Simulation summary

When Rb2AgRuBr6 (space group C2/m) is calculated with r²SCAN+rVV10, the volume is 30.4 Å³ per atom.

When KCd₂InSe₄ (space group I-42m) is calculated with HSE06 (remark: doubtful: it relaxed to a cell whose proportions differ from the given one's by over 8%), the volume is 31.7 Å³ per atom.

When MgZn3S2TeSe (space group Pm) is calculated with SevenNet-0 (machine-learned potential), the volume is 24.0 Å³ per atom.

When HoMnAl (space group Imma) is calculated with r2SCAN, the volume is 19.6 Å³ per atom.

We ran r2SCAN on Eu2CoAl4Si2 (space group I4/mmm) and found that its volume is 19.0 Å³ per atom.

We ran HSE06 on NbWAl₁₀ (space group P312) and found that its volume is 15.6 Å³ per atom.

When Nd₂Cu(SO₄)₂(TeO₃)₂ (space group P-1) is calculated with r²SCAN+U, the volume is 14.2 Å³ per atom. In the lab, it shows a volume of 14.09 Å³/atom (298 K, diffraction).

We ran PBEsol on Ba₂ZrPbO₆ (space group Fm-3m) and found that its volume is 15.1 Å³ per atom.

We ran r2SCAN on Cs₂Ir₂AlAs₂Se₂ (space group P-4m2) and found that its volume is 26.7 Å³ per atom.

When Ga₂TeSe (space group Ima2) is calculated with HSE06, the volume is 26.0 Å³ per atom.

We ran PBEsol on TaTiCN (space group P-6m2) and found that its volume is 10.5 Å³ per atom.

We ran r2SCAN on Ba3SnS4 (space group Pmm2) (at 4 GPa) and found that its volume is 27.9 Å³ per atom.